Computed values

SevenNet-0 (machine-learned potential) gives Li2TiN2 in P-3m1 an average volume per atom of 9 Å³/atom.
r2SCAN gives AgNi2S3 in P-3m1 an average volume per atom of 16 Å³/atom.
rev-vdW-DF2 gives ordered Hf0.5Zr0.5Ag in P4mm, #99 an average volume per atom of 20 Å³/atom.
r2SCAN gives TlIn2GaF6 in R-3, #148 an average volume per atom of 18 Å³/atom.
r2SCAN gives Ni24Ru3OsZn4 in Cmmm, #65 an average volume per atom of 11 Å³/atom.
SevenNet-l3i5 (machine-learned potential) gives NbTa8 in I4/mmm, #139 an average volume per atom of 18 Å³/atom.
r2SCAN gives Hf3C2Sb in P6_3/mmc, #194 an average volume per atom of 16 Å³/atom.
r²SCAN+rVV10 predicts that BaAg2Sn2 in I4/mmm, #139 has an average volume per atom of 27 Å³/atom. In the lab, it shows a volume of 26.26 Å³/atom (diffraction).
MACE-MPA-0 (machine-learned potential) predicts that Ti2RuNiBi2 in I-42d has an average volume per atom of 20 Å³/atom.
BEEF-vdW gives antifluorite Na2Se in Fm-3m, #225 an average volume per atom of 27 Å³/atom. Measurements on it find a volume of 26.31 Å³/atom (diffraction).
PBEsol gives Au6Zn in R-3, #148 (under 5 GPa) an average volume per atom of 16 Å³/atom.
r2SCAN gives YZnSn2 in P4/nmm, #129 (uniaxial [100] strain of +1.2%) an average volume per atom of 23 Å³/atom.